Calculated properties

Q: What does GGA-PBEsol give for BaAg2Tl [C2/m]?
A: The volume is 28 Å³ per atom.

Q: What does GGA-PBEsol give for cubic boron monoarsenide [No. 216] ((001) plane strained biaxially by +1%)?
A: The volume is 14 Å³ per atom.
Experiment gives unstrained BAs (F-43m) a volume of 13.63 Å³/atom (diffraction).

Q: What does r2SCAN meta-GGA give for LiZr2N3 (lithium zirconium nitride) [No. 63]?
A: The volume is 14 Å³ per atom.

Task: estimate the r²SCAN+rVV10 result for Sr2Bi [I4/mmm].
Answer: volume 39 Å³ per atom
Experimentally, Sr2Bi (I4/mmm) has a volume of 36.98 Å³/atom (diffraction).

Task: estimate the r2SCAN meta-GGA result for BrMoS [No. 216].
Answer: volume 21 Å³ per atom

Q: What does r²SCAN+rVV10 give for Au3IO [No. 160]?
A: The volume is 22 Å³ per atom.

Q: What does r2SCAN meta-GGA give for FeBi2 [I4/mcm] (no spin)?
A: The volume is 22 Å³ per atom.

Task: estimate the r²SCAN+rVV10 result for ZnPdF6 (zinc palladium fluoride) [No. 148].
Answer: volume 12 Å³ per atom
When it is measured, the volume is 12.10 Å³/atom (diffraction).

Task: estimate the r2SCAN meta-GGA result for Cu2GeSe4Sr [No. 40].
Answer: volume 24 Å³ per atom

Q: What does r2SCAN meta-GGA give for RbBiF4 (rubidium bismuth fluoride) [No. 166]?
A: The volume is 18 Å³ per atom.

Task: estimate the r2SCAN meta-GGA result for B2BaS4 [No. 125].
Answer: volume 22 Å³ per atom
As measured, B2BaS4 (Cc) has a volume of 20.99 Å³/atom (diffraction).

Q: What does GGA-PBE give for GeO4Ti [No. 115] (2 GPa)?
A: The volume is 10 Å³ per atom.

Task: estimate the r2SCAN meta-GGA result for orthorhombic perovskite calcium zirconium sulfide.
Answer: volume 22 Å³ per atom

Q: What does r2SCAN meta-GGA give for Li2CuAlP2 (lithium copper aluminum phosphide) [No. 122]?
A: The volume is 15 Å³ per atom.

Q: What does MACE-MPA-0 (machine-learned potential) give for lutetium orthoaluminate [No. 161]?
A: The volume is 10 Å³ per atom.

Task: estimate the r2SCAN meta-GGA result for K2CrReO6 [Fm-3m].
Answer: volume 12 Å³ per atom

Task: estimate the r²SCAN+U+rVV10 result for VMoCl4 [P2/c].
Answer: volume 24 Å³ per atom

Task: estimate the GFN1-xTB (tight binding) result for rock-salt lead monoselenide [No. 225] (-2% [001] uniaxial strain).
Answer: volume 25 Å³ per atom
As measured, unstrained PbSe (Fm-3m) has a volume of 28.45 Å³/atom (120 K, diffraction).

Q: What does GGA-PBE give for Mg3S2Se [No. 164]?
A: The volume is 19 Å³ per atom.

Task: estimate the r2SCAN meta-GGA result for KFeSe2 (potassium iron selenide) [No. 15].
Answer: volume 28 Å³ per atom

Task: estimate the DFT-LDA result for 2H-SiC [P63mc].
Answer: volume 10 Å³ per atom
Measurements on it find a volume of 10.34 Å³/atom (diffraction).

Task: estimate the GGA-PBE result for MgGeN2 [R3m] (+1.2% biaxial strain in the (0001) plane).
Answer: volume 13 Å³ per atom

Task: estimate the optB86b-vdW result for BrCl2In2Rb [No. 71].
Answer: volume 34 Å³ per atom

Q: What does r²SCAN+rVV10 give for KSiB5 [P4mm]?
A: The volume is 12 Å³ per atom.

Q: What does PET-MAD-S 1.6 (machine-learned potential) give for face-centered cubic zirconium?
A: The volume is 24 Å³ per atom.
Experimentally, Zr (Im-3m) has a volume of 23.72 Å³/atom (diffraction).

Q: What does r²SCAN+rVV10 give for KMgAlF6 (potassium magnesium aluminum fluoride) [No. 74]?
A: The volume is 13 Å³ per atom.

Task: estimate the r²SCAN+U result for Ag2NiF6 [I-4].
Answer: volume 14 Å³ per atom

Q: What does r2SCAN meta-GGA give for intermetallic SrCa4Mg4In [No. 83]?
A: The volume is 32 Å³ per atom.

Q: What does r2SCAN meta-GGA give for intermetallic SrSn3 [No. 221]?
A: The volume is 28 Å³ per atom.

Q: What does r2SCAN meta-GGA give for intermetallic Sc3Ni3In4 [No. 229]?
A: The volume is 19 Å³ per atom.

Task: estimate the GGA-PBE result for rhombohedral elemental antimony [No. 166] ((10-10) plane strained biaxially by +1%).
Answer: volume 33 Å³ per atom
In the lab, unstrained Sb (R-3m) shows a volume of 30.21 Å³/atom (299 K, diffraction).

Task: estimate the r2SCAN meta-GGA result for VCrH2 [P2/m].
Answer: volume 8 Å³ per atom